First-principles data

orthorhombic La2Ir3Ga5 in Ibam by r2SCAN → ε_2^inter(3 eV) 14, ε_2^inter(5 eV) 11
orthorhombic Ba5RhAu2 in Pbam by r2SCAN → density of states at the Fermi energy including spin-orbit interaction 0.74 per eV per atom
rhombohedral ScSiSe3 in R-3, As substituting for Se, in the growth that favours it most by r2SCAN+rVV10 with HSE06 band edges → E_form (E_F at midgap) 1.60 eV
monoclinic SnTe5 in P2/m by HSE06 → average volume per atom 32.4 Å³ per atom
Ag4HgGe2S7 in Cc, La on Hg's site, in the growth that favours it most by r2SCAN with HSE06 band edges → E_form (E_F at midgap) 0.88 eV
monoclinic AgPdF6 in Cc by r2SCAN → shear modulus G 16.2 GPa, elastic modulus 43.1 GPa, Poisson's coefficient ν 0.33, D_calc 5.19 g/cm3, bulk modulus B 42.6 GPa, A^U 1.3
NiIr3 in Imm2 by r2SCAN → Ni magnetic moment 1.02 Bohr magnetons
rhombohedral CaC2O2N2 in R3c, p-type carriers by HSE06+SOC → thermoelectric power at 600 K and a carrier density of 1e+18 cm⁻³ 790 uV/K, thermoelectric power at 600 K and a carrier density of 1e+19 cm⁻³ 591 uV/K, thermoelectric power at 600 K and a carrier density of 1e+20 cm⁻³ 392 uV/K, thermoelectric power at 600 K and a carrier density of 1e+21 cm⁻³ 187 uV/K
tetragonal Ti2Ni9In in P4/mmm by r2SCAN → log-log slope of magnetic moment versus volume 2.66, bulk modulus B 199 GPa
Bi6Cu3S10I in Pnma by r2SCAN0 → formation energy -0.40 eV per atom
tetragonal ordered YPt2Ge1.5Si0.5 in P-4m2, neutral Ar interstitial, 30-atom cell by HSE12s → near-Fermi-level density of states (DOS, window half-width ≈ 0.4 eV) 0.278 states/eV per atom
orthorhombic Co3Ga2Ge in Cmmm, +2.4% shear strain between [100] and [001] by HSE06 → near-Fermi-level density of states (DOS, window half-width ≈ 0.2 eV) 0.279 states/eV per atom, spin polarisation in the vicinity of the Fermi level -5.01 %, largest local spin magnetic moment μ_spin 1.033 Bohr magnetons, strain energy E_s 1.761 meV/atom, shearing stress (τ) 1.917 GPa
tetragonal Mo4Ir5Zn in P4/mmm by r2SCAN → bare plasma frequency ω_pl 6.56 eV, square root of the mean-square Fermi velocity 7.13 ×10⁵ m/s, figure of merit ρ_0λ 8.59 ×10⁻¹⁶ Ω m², plasma frequency along the direction where it is lowest 5.03 eV, maximum plasma frequency 7.21 eV, resistivity–mean free path product along the best axis 7.08 ×10⁻¹⁶ Ω m²
tetragonal Ag4Zn4Ga in I4/mmm by r2SCAN → intensity reflection coefficient at 450 nm 77 %, intensity reflection coefficient at 550 nm 77 %, intensity reflection coefficient at 633 nm 79 %, intensity reflection coefficient at 650 nm 79 %
tetragonal TiIrPt2 in P4/mmm by r2SCAN → formation energy -0.86 eV per atom
Al0.6875Ga0.3125Sb/InAs interface, strained to GaSb (001) by HSE06+SOC → conduction-band edge of InAs above that of Al0.6875Ga0.3125Sb -1.400 eV, valence-band edge of Al0.6875Ga0.3125Sb above that of InAs 0.327 eV, computed E_g(Al0.6875Ga0.3125Sb) 1.335 eV, computed E_g(InAs) 0.263 eV
monoclinic Ni3PtGe4 in Pm by r2SCAN → Ni-3d N(E_F) per eV per Ni atom 0.38, Pt-5d N(E_F) per eV per Pt atom 0.19, Ge-4s N(E_F) per eV per Ge atom 0.067, Ge-4p N(E_F) per eV per Ge atom 0.21
Sc2O2(SeO3) in P21/c, at 300 K by r2SCAN → phonon frequency at 50% of cumulative κ_lat (grain size 100 nm) 67 cm-1, phonon frequency at 90% of cumulative κ_lat (grain size 100 nm) 288 cm-1
Ga2TeSeS in Cc by r2SCAN+rVV10 → electron band mass 0.34 m₀
orthorhombic Al2In2N2PAs in Pmm2, +2% biaxial strain in the (100) plane by HSE06 (remark: without LO-TO splitting) → highest phonon wavenumber at q = 0 (without LO–TO splitting) 524 cm-1
Ca5Si2N6 in C2/c, holes by HSE06+SOC → thermoelectric power at 600 K and a carrier density of 1e+18 cm⁻³ 647 uV/K, thermoelectric power at 600 K and a carrier density of 1e+19 cm⁻³ 449 uV/K, thermoelectric power at 600 K and a carrier density of 1e+20 cm⁻³ 255 uV/K, thermoelectric power at 600 K and a carrier density of 1e+21 cm⁻³ 92 uV/K
amorphous Y52La48 oxide by r2SCAN (remark: a learned potential made the glass) → DC dielectric constant 22.250
a-Mo60W40 by r2SCAN (remark: a learned potential made the glass; some cells are partly ordered; this method failed its lab check) → thermal conductivity k at 300 K 7.37 W m⁻¹ K⁻¹, κ_e at 300 K 6.70 W m⁻¹ K⁻¹, vibrational thermal conductivity κ_vib (300 K) 0.67 W m⁻¹ K⁻¹
Ru4Ni5 in I4/mmm by MACE-MPA-0 (machine-learned potential) → K_0 227 GPa
hexagonal InGaSe3 in P63/mmc, on the lattice of InGaS3 by r2SCAN+D4 → near-Fermi-level density of states (DOS, window half-width ≈ 0.2 eV) 0.038 states/eV per atom
orthorhombic Cu(AsF6)F in Imma by r2SCAN → magnitude of C_Q(As) 66.3 MHz, highest As NQR frequency 33.2 MHz
otavite (CdCO3) in R-3c by revTPSS, Reuss's bound, as under hydrostatic pressure → K_0 90 GPa; vs experiment: bulk modulus 97 GPa (calcite structure, powder, 300 K, high-pressure energy-dispersive XRD)
monoclinic C16H18O2 in P21/c by r2SCAN+rVV10 → average Bader charge of C 0.10 e, average Bader charge of H 0.04 e, average Bader charge of O -1.16 e
cubic NaRa2O6Cl in Fm-3m by r2SCAN → minimum optical phonon frequency ω_min at the Γ point (imaginary modes negative) 98.91 cm-1, average electronic part of the relative permittivity 3.667, n_avg (long-wavelength limit, mean over directions) 1.915, linear birefringence (e-ray index minus o-ray index) 0.000
tetragonal IrPtNi2Al4 in I4mm, +1.5% uniaxial strain along [110] by HSE12s+SOC → computed band-gap energy 0.00 eV
monoclinic C6H2PO2F5 in P21, missing O atom, site 2a at 0.26 0.17 0.03 by r2SCAN+rVV10 with HSE06 band edges → donor level (0/1+) above E_v 0.51 eV, donor level (0/1+) below E_c 4.53 eV
monoclinic Sr2HoIrO6 in C2/m by r2SCAN → formation energy -2.62 eV per atom